compound, space group, case, lab value, method, volume [Å³ per atom]
Ca2BiInO6, R-3, -, -, r2SCAN meta-GGA, 14
MgCdGe2P3As, P1, -, -, DFT (PBEsol), 23
Cs2AuCuTe2, "C2/m, no. 12", -, -, DFT (PBEsol), 42
T′-type La326, -, "biaxial ε∥ = -2.4%, (001) plane", "unstrained La3Ni2O6 (I4/mmm): volume 13.83 Å³/atom (298 K, diffraction)", DFT (PBEsol), 13